Computed values

LiTl3S2 [C2/m, monoclinic] was studied in r2SCAN+rVV10, where its volume equals 26.6 Å³ per atom.
Na3TcO4 [P2/c] was studied in r2SCAN, where its volume equals 11.6 Å³ per atom.
Gd3Co2Ge4 [C2/m, monoclinic] was studied in r2SCAN, where its volume equals 19.2 Å³ per atom.
Within r2SCAN+rVV10, SrYAgBr6 [P-31c, trigonal] is found to have a volume of 32.6 Å³ per atom.
In2Ga5As5Sb2 [R3m, rhombohedral] was studied in SevenNet-0 (machine-learned potential), where its volume equals 27.2 Å³ per atom.
pyrochlore Gd2Hf2O7 was studied in r2SCAN, where its volume equals 13.3 Å³ per atom.
Sr2Cu5Au12 [R-3m] was studied in r2SCAN, where its volume equals 18.2 Å³ per atom.
YbCuAs2 [P4/nmm, tetragonal] was studied in r2SCAN, where its volume equals 18.5 Å³ per atom. Experimentally, it has a volume of 17.98 Å³/atom (diffraction).
K2ZnSiTe4 [I-42m, tetragonal] was studied in HSE06, where its volume equals 32.5 Å³ per atom.
MgZr2Pt9 [P4/mmm, tetragonal] (biaxial ε∥ = +2%, (110) plane) was studied in PET-MAD-S 1.6 (machine-learned potential), where its volume equals 16.4 Å³ per atom.
Within revTPSS, CaCu5-type LaCo5 is found to have a volume of 13.9 Å³ per atom. In the lab, it shows a volume of 14.96 Å³/atom (diffraction).
Au3As [Pmmn, orthorhombic] was studied in r2SCAN, where its volume equals 19.6 Å³ per atom.
Mn2OsN [P-6m2, hexagonal] was studied in r2SCAN, where its volume equals 10.9 Å³ per atom.
Within PBEsol, Ba2Zn2SiPb [Amm2, orthorhombic] is found to have a volume of 28.9 Å³ per atom.
RbAu3S2 [P-3m1, trigonal] was studied in r2SCAN+rVV10, where its volume equals 26.4 Å³ per atom.
BiN2F5 [Immm] was studied in rVV10, where its volume equals 17.7 Å³ per atom.